SrGe2Te3 (P-3m1) by rSCAN => electron band mass 0.22 m_e
BaHgMnBr4 (P2_1/m) by r2SCAN+U+rVV10 shifted to the HSE06 gap => photon energy at which the direct absorption coefficient reaches 1 μm⁻¹ 3.91 eV, calculated offset of the absorption onset above the band gap 0.10 eV, photon energy at which the direct absorption coefficient reaches 10 μm⁻¹ 4.02 eV, direct absorption coefficient at 589 nm 0.00 per μm, theoretical maximum power conversion efficiency of a 0.5 μm thick solar cell from direct absorption 0.1 %
GaVMo3S8 (R3m) by r²SCAN => energy above the convex hull 24 meV/atom, cohesive energy (E_coh) 4.67 eV atom⁻¹, density ρ 4.74 g/cm³
La5NiSn2 (Pbam) by r²SCAN => ε_2 at 0.5 eV excluding the intraband (Drude) term 46, ε_2 at 0.75 eV excluding the intraband (Drude) term 45, ε_2 at 1 eV excluding the intraband (Drude) term 30, ε_2 at 1.25 eV excluding the intraband (Drude) term 26, ε_2 at 1.5 eV excluding the intraband (Drude) term 23, ε_2 at 2 eV excluding the intraband (Drude) term 17
UPtSi (C2/m) by r²SCAN => highest magnetic moment on any atom 2.21 μB, μ_0M_s 0.00 T, magnitude of the spin polarisation of the Fermi-level density of states 0.00 %, energy change from FM to the most stable non-FM ordering -18 meV per magnetic atom; vs experimental value: UPtSi (alloy, Imma): ordered moment 1.3 μB (for U, 1.5 K, neutron powder diffraction)
FeCr2Se4 (C2/m) by r²SCAN => m_h* (5° from c*) 1.2 m_e, hole effective mass along b 1.4 m_e, effective hole mass along a direction 5° from the a axis 2.0 m_e
Hf2TiNi4Sb4 (I-42m) by r²SCAN => energy above the convex hull 9 meV/atom, cohesive energy (E_coh) 4.85 eV atom⁻¹, density ρ 8.81 g/cm³, formation enthalpy with spin-orbit coupling -0.645 eV atom⁻¹
Sc2CoCuGa4 (Amm2) by r²SCAN => G 67.0 GPa, tensile modulus 168 GPa, Poisson's ratio (μ) 0.26, density ρ 6.58 g/cm³, bulk modulus under hydrostatic loading 114 GPa, universal anisotropic index 0.60